## KLaRbTe4Y [P2/m], -0.8% biaxial strain in the (001) plane
PBEsol results
average volume per atom: 36.7 Å3/atom

## Sn7SiO16 [C2]
r2SCANh results
average volume per atom: 11.2 Å3/atom

## BaLa2O5Pt [P4/mbm]
r2SCAN results
average volume per atom: 15.8 Å3/atom
experimental value: volume 15.73 Å³/atom (diffraction)

## Co2GeNb2Si [Pmc21], 4 + 4 superlattice
MACE-MPA-0 (machine-learned potential) results
average volume per atom: 13.9 Å3/atom

## Zr2BiAs [R-3m]
r2SCAN results
average volume per atom: 23.3 Å3/atom

## BGaPSb [I212121]
MACE-MPA-0 (machine-learned potential) results
average volume per atom: 19.2 Å3/atom

## LaAg3Sn2 [P6/mmm]
r2SCAN+rVV10 results
average volume per atom: 23.1 Å3/atom

## NdRbTe2 [R-3m]
r2SCAN+rVV10 results
average volume per atom: 38.9 Å3/atom
experimental value: volume 38.70 Å³/atom (diffraction)

## RhSnSr [P4/nmm], +2% uniaxial strain along [110]
r2SCAN results
average volume per atom: 26.0 Å3/atom

## AlCdSbSe [Pca21]
r2SCAN+rVV10 results
average volume per atom: 28.5 Å3/atom

## As2PSc6Se3 [C2/m]
LDA results
average volume per atom: 18.9 Å3/atom

## Ga2O2Ti5Zr [Amm2]
PBEsol results
average volume per atom: 13.7 Å3/atom